Simulation summary

When Al2 B1 In1 N4 (P-42m) (+2% uniaxial deformation along [001]) is calculated with PBE0@PBE, the calculated band gap is 3.98 eV.
We ran r2SCAN+U+rVV10 on Cl9 Mn1 Na3 Th1 (C2/m) and found that its density ρ is 3.10 g/cc and its formation energy with respect to competing phases is 26 meV/atom.
When Ba2Sc2O5 (P4/mmm) is calculated with r2SCAN meta-GGA, the atomic volume is 15.7 A^3/atom.
We ran r2SCAN meta-GGA on Cl1 Hf1 (R-3m) and found that its −ε′/ε″ (633 nm) is 0.00, its reflectivity R(λ = 633 nm) is 30 % and its luminous transmittance in daylight (10 nm film) is 52 %.
We ran r2SCAN meta-GGA on Ge6 Mn6 Nb1 (Immm) and found that its density ρ is 7.85 g/cc, its cohesive energy per atom is 3.94 eV atom⁻¹ and its DOS at the Fermi level is 0.366 per eV per atom.
When Mo1 Re1 S8 Ti1 W1 (Pmm2) is calculated with revPBE (remark: doubtful: it includes the strain energy of another functional's geometry), the W<sub>2</sub>MoReS<sub>8</sub>–Ti<sub>2</sub>MoReS<sub>8</sub> mixing energy (Pmm2 endmembers as reference) is -61.38 meV/atom.
We ran DFT (PBE) on Lu7Ir2S2 (Imm2) and found that its density ρ is 11.21 g/cc, its formation energy with respect to competing phases is 16 meV/atom, its cohesive energy per atom is 5.62 eV atom⁻¹ and its DOS at the Fermi level is 0.47 per eV per atom.
When Ba3 Mn4 O9 (P-6m2) is calculated with r2SCAN+U, the calculated minimum direct band gap is 1.70 eV.
When ordered Hf<sub>0.75</sub>Zr<sub>0.25</sub>N (Pm-3m) is calculated with anisotropic Eliashberg theory in PBEsol, the critical temperature within the anisotropic Migdal–Eliashberg formalism is 7.3 K.
We ran PBE0 on a freestanding sheet of ordered SnS<sub>1.5</sub>Se<sub>0.5</sub> (C2/m) (2-layer slab) and found that its calculated band gap is 2.43 eV.
We ran r2SCAN meta-GGA on Bi4 Pb1 Pt3 (P6<sub>3</sub>/mmc) and found that its density ρ is 11.93 g/cc, its cohesive energy per atom is 3.84 eV atom⁻¹ and its DOS at the Fermi level is 0.47 per eV per atom.
When Ga2 Mg2 Se5 (P-3m1) is calculated with HSE06 hybrid DFT, the calculated minimum direct band gap is 1.38 eV.
We ran r2SCAN+rVV10 on C1 Li1 N1 S1 (C2/m) and found that its calculated minimum direct band gap is 4.61 eV.
When Ge2 Pd1 Pt1 (Pmc2<sub>1</sub>) is calculated with DFT (PBE), the atomic volume is 16.8 A^3/atom.
When NbNiPt (Imm2) is calculated with r2SCAN meta-GGA, the formation energy per atom is -0.51 eV atom⁻¹.
We ran an independent-particle absorption spectrum (r2SCAN+rVV10, shifted to HSE06's gap) on As2 Cd1 (Pna2<sub>1</sub>) (gap: HSE06, wavelength: 589, thickness: 500) and found that its calculated absorption onset relative to the band gap is 0.09 eV, its refractive index at 589 nm is 4.09 and its Δn(589 nm) is 0.275. In experiments on As2 Cd1 (I4122), the size of the birefringence is 0.36 (at 1300 nm, optically positive, infrared dispersion of the refractive indices).
We ran HSE06 hybrid DFT on As1 S4 Tl1 (Pnc2) and found that its calculated minimum direct band gap is 1.14 eV.
We ran HSE06 hybrid DFT on Al2 B1 P3 (I-4m2) (+0.5% uniaxial deformation along [100]) and found that its calculated band gap is 1.56 eV.
We ran r2SCAN meta-GGA on Co1 Ni1 Si2 W2 (C2/m) and found that its incompressibility is 287 GPa.
When fluorite CdF2 (Fm-3m) (+1.5% biaxial strain in the (001) plane) is calculated with PET-OMat-S (machine-learned potential), the atomic volume is 14.1 A^3/atom. Measurements on unstrained CdF2 (Fm-3m) find a volume of 13.03 Å³/atom (diffraction).
When Al3 Ga3 N2 O6 (R-3m) is calculated with r2SCAN meta-GGA, the formation energy per atom is -2.21 eV atom⁻¹.
When Cs2 Sn1 Te4 Zr1 (P2/c) is calculated with r2SCAN meta-GGA, the electronic contribution to the dielectric constant is 10.12.
When gallium-doped 4H-SiC with a doping concentration of 10^18.3 cm⁻³, grown at 1800 °C and anion share 1 is calculated with HSE06 defect energies with PBEsol corrections in mass action, the supersaturation Δμ is -0.475 eV.
When Ga3AlN4 (I-42m) is calculated with DFT (PBEsol), the effective mass of electrons is 0.21 m₀.
When Pd3In (Pm-3m) is calculated with DFT (PBE), the density ρ is 10.95 g/cc, the formation energy with respect to competing phases is 26 meV/atom, the cohesive energy per atom is 3.79 eV atom⁻¹ and the DOS at the Fermi level is 0.86 per eV per atom.
When Ta1 Ti1 W2 (P4/mmm) is calculated with DFT (PBEsol), the lowest q = 0 optical phonon frequency ν<sub>opt</sub> (minus sign if imaginary) is 115.9 cm^-1, the ab-plane electron-phonon resistivity at 300 K is 12.53 μΩ cm, the c-axis resistivity due to electron-phonon scattering at 300 K is 11.69 μΩ cm, the λ<sub>ep</sub> is 0.722 and the electron mean free path (EMFP) at 300 K is 4.495 nm.
We ran r2SCAN meta-GGA on Cu1 La1 Mg4 (P-62m) and found that its atomic volume is 23.3 A^3/atom.
We ran r2SCAN+rVV10 on HfSeS (P3m1) and found that its atomic volume is 23.8 A^3/atom.
When B1 Ge3 Nb2 Zr3 (P-1) is calculated with r2SCAN meta-GGA, the atomic volume is 17.1 A^3/atom.
When B3 N2 P1 (I-4m2) is calculated with DFT (PBEsol), the lowest q = 0 optical phonon frequency ν<sub>opt</sub> (minus sign if imaginary) is 350.9 cm^-1.
When antifluorite Mg<sub>2</sub>Sn (Fm-3m) is calculated with DFT-LDA, the lowest q = 0 optical phonon frequency ν<sub>opt</sub> (minus sign if imaginary) is 196.1 cm^-1.
We ran r2SCAN+D3(BJ) on ordered Ge<sub>0.5</sub>Si<sub>0.5</sub>O<sub>2</sub> (C2) (P = 12 GPa) and found that its calculated band gap is 4.93 eV.